| Formula | Symmetry | experiment | Functional | Remark | Result |
|---|---|---|---|---|---|
| ordered LaAl₀.₇₅Ga₀.₂₅ | No. 12 | - | HSE | - | theoretical band gap Eg 0.00 eV |
| LaY3Mg4 | P4/mmm | - | r²SCAN | - | net magnetization 0.007 T; spin polarisation at the Fermi level -6 % |
| junction between silicon and germanium (substrate: Si(001)) | - | the interface of Ge with Si: valence band offset = 0.17 eV (in size, disordered overlayer deposited at room temperature, same for both growth sequences); the interface of Si with Ge: conduction band offset = 0.24 eV (in size, 298 K, n-Ge on p-Si heterojunction, capacitance-voltage) | HSE06 with spin–orbit coupling | - | ΔEc (Ge relative to Si) 0.392 eV; ΔEv (Si relative to Ge) -1.06 eV; theoretical band gap Eg of Si 1.12 eV; theoretical band gap Eg of Ge 0.455 eV |
| trirutile Li₂GeF₆ | - | - | r²SCAN | - | electronic dielectric constant 2.06; lattice contribution to the permittivity ε_latt 4.03; optical index n 1.43; linear birefringence 0.013; normal-incidence reflectance below the band gap 0.032; electronic polarizability 5.65 Å³ per formula unit |
| amorphous Si58N42 at 2.800 g/cm³ | - | - | r²SCAN | a learned potential made the glass | static k value 11.196 |
| VO₂ | No. 9 | VO2 (P21/c): volume = 9.79 Å³/atom (diffraction) | r2SCAN+U | - | volume 11.3 A^3/atom |
| BaPbSn₂Cl₈ | No. 2 | - | r2SCAN+rVV10 | - | Ba 5p orbital occupancy per atom 6.0; band center ε_5p − E_VBM of occupied Ba states -11.59 eV; Pb 6s orbital occupancy per atom 2.0; band center ε_6s − E_VBM of occupied Pb states -6.36 eV; Pb 6p orbital occupancy per atom 1.2; Sn 5s orbital occupancy per atom 1.9 |
| Ag2NiTi2S6 | P-31m | - | r²SCAN | - | modulus of the sulfur nuclear quadrupole coupling e²Qq/h 6.02 MHz; maximum sulfur nuclear quadrupole resonance (NQR) frequency 3.28 MHz |
| MgMnTi₂O₆ | No. 146 | - | r²SCAN | - | shear modulus 83 GPa; E 215 GPa |
| hexagonal chromium disilicide (10-10)/monoclinic zirconium triselenide (001) | - | - | r2SCAN+rVV10 | - | shortest distance across the interface 2.36 angstrom |
| SrCo2O3 | Cmmm | - | PET-OMat-S (machine-learned potential) | without LO-TO splitting | highest Γ-point phonon frequency 608 1/cm |
| BaAl₂GeO₆ | No. 148 | - | r²SCAN | - | arithmetic mean of the Voigt and Reuss shear moduli 59.25 GPa; Young's modulus E in the Hill approximation 153.2 GPa; elastic tensor component C11 308.6 GPa; elastic tensor component C12 81.89 GPa; elastic tensor component C13 34.76 GPa |